| formula | symmetry | case | theory | remark | result | expt. |
|---|---|---|---|---|---|---|
| rhombohedral potassium hexafluoroiridate(V) (KIrF6) | R-3m | (11-20)-oriented surface, 3.8 Å thick film | r2SCAN+rVV10 | - | surface electron affinity 6.78 eV | - |
| monoclinic rubidium manganese neptunium telluride Rb3MnNp2Te6 | C2/m | - | r2SCAN+rVV10 | - | energy of formation -1.19 eV per atom | - |
| monoclinic C32H28CaO14PbS4 | C2/m | - | r2SCAN+rVV10 | - | electron mass (at 12° from the normal to the ab plane) 2.0 m_e; electron mass (along b) 14 m_e; electron mass (at 12° from a) 21 m_e | - |
| orthorhombic barium lead iodide Ba5Pb2I2 | Cmce | - | r2SCAN+rVV10 | - | field gradient Vzz (Pb) 15.6 ×10²¹ V/m²; field gradient's asymmetry (Pb) 0.54; field gradient Vzz (I) -2.37 ×10²¹ V/m²; field gradient's asymmetry (I) 0.53; quadrupole coupling size (I) 39.4 MHz; highest NQR line (I) 11.3 MHz | - |
| marcasite ruthenium diphosphide | - | - | BLYP | - | lattice constant a 5.199 Å; lattice constant b 6.016 Å; lattice constant c 2.991 Å | a = 5.117, b = 5.891, c = 2.871 Å (diffraction, on the paper's own axes) |
| tetragonal intermetallic ZrPd2 | I4/mmm | - | r2SCAN+rVV10 | - | volume 17.0 Å³ per atom | - |
| tetragonal copper mercury oxide Cu2HgO4 | I41/a | - | r2SCAN + SOC | The undoped crystal's own electrons and holes change the coefficient by 10 μV/K or more up to 10²⁰ per cm³ at 600 K and up to 10²¹ at 900 K, and the second set's often at heavier doping and lower temperature too. Those values, of which some even have their sign reversed, hang on the gap, and on giving electrons and holes the same relaxation time. r2SCAN usually makes a gap too narrow. HSE06 gives these bands a gap of 1.58 eV | undoped Seebeck coefficient with scattering by density of states (300 K) -617 μV/K; undoped Seebeck coefficient with scattering by density of states (600 K) -396 μV/K; undoped Seebeck coefficient with scattering by density of states (900 K) -298 μV/K | - |
| trigonal rubidium iridium fluoride Rb2IrF6 | P-3m1 | - | r2SCAN meta-GGA | - | nearest neighbours (Ir–F) 1.95 Å; nearest neighbours (Rb–F) 2.94 Å | - |
| rhombohedral intermetallic La3Ir8Sn | R3m | - | r2SCAN meta-GGA | - | mean interband ε2 from 800 to 2500 nm 59 | - |
| Sr5Ni2Sb | I4/mcm | - | r2SCAN meta-GGA | - | mean Bader basin volume (Sr) 24.9 Å³; mean Bader basin volume (Ni) 37.5 Å³; mean Bader basin volume (Sb) 59.5 Å³ | - |
| gugiaite (Ca2BeSi2O7) | - | temp. 300 K | r2SCAN meta-GGA | - | lattice thermal conductivity within one 100 nm grain (a) 3.1 W/(m K); lattice thermal conductivity within one 100 nm grain (b) 3.1 W/(m K); lattice thermal conductivity within one 100 nm grain (c) 2.3 W/(m K) | - |
| tetragonal intermetallic Ca2MgAu3Al4 | P-4m2 | - | r2SCAN meta-GGA | - | states at the Fermi level per eV per atom of its element (Ca 3d) 0.48; states at the Fermi level per eV per atom of its element (Au 5d) 0.10; states at the Fermi level per eV per atom of its element (Al 3p) 0.65 | - |